| Formula | Space group | System | Theory | Remark | Result | measured |
|---|---|---|---|---|---|---|
| ordered BeTe0.75Se0.25 | Amm2 | - | r2SCAN meta-GGA | - | volume 22.3 Å³ per atom | - |
| Ca2Pd3Si5 | Ibam | - | r2SCAN meta-GGA | - | density 5.21 g/cm³; energy above competing phases 10 meV/atom; cohesive energy 4.66 eV/atom; states at Fermi level 0.30 per eV per atom | - |
| Zr2TiAgN | P4/mmm | - | r2SCAN meta-GGA | - | mean Bader basin volume (Zr) 15.3 Å³; mean Bader basin volume (Ti) 12.8 Å³; mean Bader basin volume (Ag) 27.4 Å³; mean Bader basin volume (N) 12.3 Å³ | - |
| Tl2Ti2O7 | P43212 | - | Meep, on r²SCAN with the gap of HSE06 | - | wire-grid extinction ratio at 248 nm 51.8 dB; wire-grid transmittance at 248 nm 41 % | - |
| ZrRuRhGa | F-43m | - | PET-OMat-S (machine-learned potential) | - | lowest optical phonon at the zone centre (negative if imaginary) 172.6 cm⁻¹ | - |
| Li2PtO3 | C2/m | - | r2SCAN meta-GGA | - | vibrational free energy (50 K) 68 meV/atom; vibrational free energy (100 K) 67 meV/atom; vibrational free energy (200 K) 60 meV/atom; vibrational free energy (298 K) 45 meV/atom; vibrational free energy (600 K) -34 meV/atom; vibrational free energy (1000 K) -196 meV/atom | - |
| CaMn2O2(PO4)2 | Fddd | - | r²SCAN+U | - | Curie Weiss temperature -289 K | - |
| Ti2InC MAX phase | - | - | r2SCAN meta-GGA | - | permittivity at 633 nm (ε1) 6.8; permittivity at 633 nm (ε2) 23 | - |
| In3Y4BN8 | P3m1 | - | r2SCAN meta-GGA | - | mean electron mass 0.12 electron masses | - |
| VNi4Al5 | P4/mmm | - | r2SCAN meta-GGA | - | energy of formation -0.59 eV per atom | - |
| V3In | P4/mmm | - | vdW-DF2 | - | elastic Debye temperature 379.7 K | - |
| Ga2Al4O9 | P-3c1 | - | r2SCAN meta-GGA | - | rms displacement along one axis at 0 K (Ga) 0.034 Å; rms displacement along one axis at 0 K (Al) 0.042 Å; rms displacement along one axis at 0 K (O) 0.048 Å | - |
| Sr3Si2C12 | P-6m2 | - | r2SCAN meta-GGA | - | bulk modulus 122 GPa | - |
| ordered Rb0.5K0.5Br | Fm-3m | - | DFT (PBEsol) | - | lowest optical phonon at the zone centre (negative if imaginary) 79.76 cm⁻¹; mean electronic relative permittivity 2.986; long-wavelength refractive index (mean over directions) 1.728; birefringence (extraordinary less ordinary index) 0.000 | - |
| a-Sn-In-O (cation ratio Sn:In = 62:38) | - | - | r²SCAN+rVV10 | a learned potential made the glass | electronic dielectric constant 4.42; static dielectric constant 16.2 | - |
| BiCo2F9 | C2 | - | r²SCAN+U | - | net moment 0.00 μB per atom | - |
| Cs2AuPS4 | Pbcm | - | r²SCAN+rVV10 | - | shear modulus 6.7 GPa; Young's modulus 17.9 GPa; Poisson ratio 0.34; density 4.27 g/cm³; hydrostatic bulk modulus 17.8 GPa; universal anisotropy index 4.6 | - |
| Y4CON2 | I4/mmm | - | r2SCAN meta-GGA | metallic, and in good metals electrons carry most of the heat | bulk over shear modulus 1.30; longitudinal sound speed 7.40 km/s; transverse sound speed 4.56 km/s; mean sound speed 5.03 km/s; Debye temperature 608 K; minimum lattice thermal conductivity 1.5 W/(m K) | - |
| Ge2N2O | Imm2 | +2% biaxial strain in the (100) plane, other dimensions held | r²SCAN+rVV10 | - | mean electron mass 0.32 electron masses | - |
| CaPdAu | Imma | - | r2SCAN meta-GGA | metallic, and in good metals electrons carry most of the heat | electronic thermal conductivity by Wiedemann Franz at 300 K 67 W/(m K); bulk over shear modulus 2.57; longitudinal sound speed 4.00 km/s; transverse sound speed 2.02 km/s; mean sound speed 2.27 km/s; Debye temperature 249 K; minimum lattice thermal conductivity 0.61 W/(m K) | - |
| Ta6InSb | Pm-3 | (211) surface | DFT (PBEsol) | - | surface energy 2.11 J/m² | - |
| langasite-type Ca3Al3NbSi2O14 | - | - | r2SCAN meta-GGA | - | shear modulus 50.5 GPa; Young's modulus 132 GPa; Poisson ratio 0.31; density 3.49 g/cm³; hydrostatic bulk modulus 111 GPa; universal anisotropy index 0.17 | - |
| BaCrF6 | Fm-3m | UUD spin structure | r2SCAN meta-GGA | - | volume 21.5 Å³ per atom | BaCrF6 (R-3m): volume = 13.83 Å³/atom (diffraction) |
| La2PdZn2 | C2/m | - | r2SCAN meta-GGA | - | shear modulus 15.4 GPa; Young's modulus 42.7 GPa; Poisson ratio 0.38; density 7.19 g/cm³; hydrostatic bulk modulus 61.1 GPa; universal anisotropy index 0.86 | - |